DFT results

tetragonal intermetallic MoAl₂ (space group I4/mmm) by r²SCAN → near-Fermi-level density of states (DOS, window half-width ≈ 0.2 eV) 0.877 states/eV per atom, Fermi velocity averaged over the Fermi surface 3.206 10⁵ m/s
NbPtSi (space group Pnma), (010) surface, 7.6 Å film by r2SCAN+SOC → near-Fermi-level density of states (DOS, window half-width ≈ 0.2 eV) 0.797 states/eV per atom
monoclinic intermetallic RhPt₅ (space group C2/m), +2.4% [100] uniaxial strain by HSE06 → near-Fermi-level density of states (DOS, window half-width ≈ 0.2 eV) 1.270 states/eV per atom, E_strain 2.900 meV/atom, uniaxial stress σ (positive in tension) 1.804 GPa
orthorhombic magnesium zinc copper oxide Mg₂ZnCu₂O₅ (space group Imm2) by TM (remark: doubtful: the cell isn't fully relaxed) → near-Fermi-level density of states (DOS, window half-width ≈ 0.2 eV) 0.265 states/eV per atom, degree of spin polarisation around E_F -85.73 %, highest spin moment of any atom 0.613 μB
Zr2GaB (space group R-3m) by PBEsol+SOC → near-Fermi-level density of states (DOS, window half-width ≈ 0.2 eV) 0.465 states/eV per atom, Fermi velocity averaged over the Fermi surface 4.582 10⁵ m/s
hexagonal indium ruthenium arsenide InRuAs (space group P-62m), cell parameters taken from MgRuAs by optB88-vdW → near-Fermi-level density of states (DOS, window half-width ≈ 0.2 eV) 0.667 states/eV per atom
orthorhombic copper germanium telluride (space group Imm2), under an applied pressure of 2 GPa by mBEEF → near-Fermi-level density of states (DOS, window half-width ≈ 0.2 eV) 0.144 states/eV per atom
rutile tungsten(IV) oxide by SCAN → near-Fermi-level density of states (DOS, window half-width ≈ 0.2 eV) 0.285 states/eV per atom
LaAgCuZn3 (space group P-6m2) by LAK → near-Fermi-level density of states (DOS, window half-width ≈ 0.2 eV) 0.477 states/eV per atom
trigonal neodymium aluminum silicide NdAlSi₂ (space group P-3m1) by GAM → near-Fermi-level density of states (DOS, window half-width ≈ 0.2 eV) 2.230 states/eV per atom, degree of spin polarisation around E_F 88.19 %, highest spin moment of any atom 3.507 μB
monoclinic AsSnTe₃ (space group P2₁/m) by GGA-PBEsol → near-Fermi-level density of states (DOS, window half-width ≈ 0.2 eV) 0.427 states/eV per atom
Hf3GeO (space group Cmcm), -1.2% uniaxial strain along [100] by GGA-PBEsol (remark: doubtful: the k-mesh, or the interpolation on it, may be too coarse) → near-Fermi-level density of states (DOS, window half-width ≈ 0.2 eV) 0.317 states/eV per atom
cubic intermetallic Ti₆IrPt (space group Pm-3) by GGA-PBEsol → near-Fermi-level density of states (DOS, window half-width ≈ 0.2 eV) 1.289 states/eV per atom
Al (space group Im-3m), at 10 GPa by GGA-PBEsol → near-Fermi-level density of states (DOS, window half-width ≈ 0.2 eV) 0.389 states/eV per atom, Fermi velocity averaged over the Fermi surface 15.98 10⁵ m/s
orthorhombic iron monoboride (space group Cmcm), +1.5% [010] uniaxial strain by TPSS → near-Fermi-level density of states (DOS, window half-width ≈ 0.2 eV) 0.686 states/eV per atom, Fermi velocity averaged over the Fermi surface 3.093 10⁵ m/s, degree of spin polarisation around E_F -43.82 %, highest spin moment of any atom 1.545 μB; vs measured: unstrained FeB (Pnma): ordered moment = 1.1 μB (for Fe, 4 K, magnetisation)
hexagonal C₂InPTi₄ (space group P-6m2) by OFR2 → near-Fermi-level density of states (DOS, window half-width ≈ 0.2 eV) 0.497 states/eV per atom